First-principles data

Compound; Space group; System; lab value; Theory; Remark; Result
In3Te; Imm2; -; -; r²SCAN+rVV10; -; "principal EFG component V_zz at the Te site -8.40 ×10²¹ V/m²; η_Q(Te) 0.33"
Fe3 Si2 V1(10-14) surface; No. 164; -; -; r2SCAN meta-GGA; -; surface energy σ 2.12 J/m2
Mg1 Na4 O6 Te1; No. 5; Na_{Mg}; -; r²SCAN with HSE06 band edges; further charges may be stable; "no. of unpaired e⁻ (charge 0) 1; no. of unpaired e⁻ (charge -1) 0.00"
TlSe-type TlInTe2; -; -; bulk modulus = 19.4 GPa (tetragonal TlSe-type (B37), powder, high-pressure synchrotron XRD); r²SCAN+rVV10; -; "elastic shear modulus 15.8 GPa; Young modulus 39.6 GPa; negative ratio of transverse to axial strain 0.26; density ρ 7.27 g cm⁻³; bulk modulus of elasticity 26.6 GPa; Ranganathan–Ostoja-Starzewski anisotropy index 0.24"
Co3 Pt1 Y4; No. 123; -; -; OFR2; -; "density of states within about 0.2 eV of the Fermi energy 0.429 states/eV per atom; spin polarization P close to the Fermi level 20.42 %; maximum local spin moment 1.130 Bohr magnetons"
Ge1 Mn1 O12 S3; No. 161; -; -; HSE06 hybrid DFT; -; highest Mn on-site moment magnitude within atom-centered spheres 4.28 Bohr magnetons
Fe1 Li1 S2; No. 141; -; -; DFT (PBEsol); -; "density ρ 3.692 g cm⁻³; average nearest-neighbour interatomic distance 2.286 Å; lattice parameter a 4.767 Å; lattice constant c 10.05 Å; average distance from the S site to its 6 nearest neighbors 2.436 Å"
Al2 S1 Se2; No. 12; -; -; r²SCAN+rVV10; -; atomic volume 22.7 Å³/atom
IrSbS4; C2/m; at 600 K; -; r²SCAN+rVV10; -; "intragranular κ_lat along the a axis (grain size 100 nm) 3.1 W/(m K); grain-interior phonon thermal conductivity parallel to b at 100 nm grain size 13 W/(m K); grain-interior phonon thermal conductivity parallel to c at 100 nm grain size 12 W/(m K)"
cubic CaF2; -; ε_[110] = +1%, uniaxial; unstrained CaF2 (Fm-3m): electronic permittivity = 2.05, refractive index = 1.43 (typical value); r2SCAN meta-GGA; -; "lowest optical-branch frequency at the BZ center (negative for an imaginary mode) 252.3 cm⁻¹; one-third of the trace of the high-frequency dielectric tensor 2.189; zero-frequency electronic refractive index (directional average) 1.480"
Hg1 I1 Na1; No. 139; -; -; r²SCAN+rVV10; -; ΔE_f -0.88 eV per atom
B2 Ba2 Mg1 O6; No. 166; electron carriers; -; r²SCAN + spin-orbit coupling; -; "S (600 K, doping 1e+18 cm⁻³) -681 μV K⁻¹; S (600 K, doping 1e+19 cm⁻³) -482 μV K⁻¹; S (600 K, doping 1e+20 cm⁻³) -285 μV K⁻¹; S (600 K, doping 1e+21 cm⁻³) -108 μV K⁻¹"
I6 Mn1 Sb1 Tl1; No. 149; -; -; r²SCAN+U+rVV10; -; "computed minimum direct band gap 2.35 eV; computed SOC-corrected band gap 1.94 eV"
B2 CsI; -; -; formation enthalpy = -345.82 kJ/mol (298 K); PBE0; -; ΔE_f -1.70 eV per atom
Ag1 In5 Y6; No. 65; -; -; r2SCAN meta-GGA; -; "lattice parameter a 5.305 Å; unit-cell parameter b 15.93 Å; lattice constant c 7.428 Å; density ρ 6.431 g cm⁻³; average nearest-neighbour interatomic distance 3.204 Å"
C17H20O3; No. 2; -; -; r²SCAN+rVV10 shifted to the HSE06 gap; -; "long-wavelength index of refraction 1.69; high-frequency dielectric constant ε_∞ 2.86; RI at 589 nm 1.72; static electronic birefringence 0.237; birefringence Δn at 589 nm 0.272; Abbe coefficient 30"
amorphous Sb39Te14Se28S19 (at.%); -; -; -; r²SCAN+rVV10; a learned potential made the glass; zero-frequency dielectric constant 36.2
Sr(VO)2(PO4)2; Fdd2; -; -; r²SCAN+U and HSE06; -; static relative permittivity 10.7
Ca3 Cu2 Mg1; No. 123; (100) biaxial strain, ε = +1%; -; DFT (PBEsol); -; "density of states within about 0.2 eV of the Fermi energy 0.827 states/eV per atom; E(ε) − E(0) 0.963 meV/atom; average of the two in-plane principal stresses (tension taken as positive) 0.605 GPa"
Ba3 Fe3 O14 Si2 Ta1; No. 150; neutral Va_{O} (site 1 of 3), 46-atom supercell, elemental reference states; -; r2SCAN meta-GGA; not the ground state; formation energy E_f 5.77 eV
Sr2GdO4; Pbam; at 600 K; -; r2SCAN meta-GGA; -; "intragranular κ_lat along the a axis (grain size 100 nm) 1.9 W/(m K); grain-interior phonon thermal conductivity parallel to b at 100 nm grain size 1.8 W/(m K); grain-interior phonon thermal conductivity parallel to c at 100 nm grain size 2.8 W/(m K)"
Ge2 Si3 Sn2; No. 160; (0001) biaxial strain, ε = -1.6%; -; DFT (PBEsol); -; atomic volume 24.0 Å³/atom
In3GaS2Te4; P1; -; -; DFT (PBEsol); -; computed bandgap 1.07 eV
Al1 Sb1 Te3; No. 2; Hf_{Sb}, 1-in-6 replacement; -; HSE06 hybrid DFT; -; "computed largest spacing between adjacent energy levels near the Fermi level 0.207 eV; computed ε(lowest unoccupied) − ε(highest occupied) 0.000 eV"